First-principles data

Compound, Symmetry, System, Method, Atomic volume [A^3/atom], measured
delta′-NbN, P63/mmc, -, r2SCAN, 10.7, volume 10.55 Å³/atom (diffraction)
MgSiO3 ilmenite, -, at p = 9 GPa, PET-OMAD-S (machine-learned potential), 8.5, MgSiO3 (R-3) at ambient pressure: volume 8.75 Å³/atom (diffraction)
monoclinic RuAlO4, C2/m, -, r2SCAN, 9.7, -
tetragonal Rh5Mg4Sm, P4/mmm, -, r2SCAN, 16.0, -
trigonal Ti2CCl2, P-3m1, -, r2SCAN, 16.0, -
rhombohedral MnMgO3, R3c, -, r²SCAN+U, 9.5, -
cubic PtScP, F-43m, -, r²SCAN+rVV10, 17.9, -
rutile SnO2, P42/mnm, started as Pnnm, PET-OMAD-S (machine-learned potential), 12.2, volume 11.91 Å³/atom (diffraction)
orthorhombic In3Ru2Gd2, Pnma, -, PBE+U, 22.4, -
beta-NaN3, -, under biaxial strain of -1.6% in the (0001) plane, PBEsol, 14.2, -
tetragonal SnSi7, P-4m2, -, LDA, 21.1, -
tetragonal TaCsP2, I-42d, -, r2SCAN, 35.1, -
τ-Co20Ti3B6, -, -, r2SCAN, 9.9, -
CaLu2HfO6, Pmc21, no spin, r2SCAN, 11.8, -
rhombohedral U4CPS2, R-3m, -, HSE06, 20.6, -
CsPb2I2Cl3, C2/c, -, PBE, 37.0, -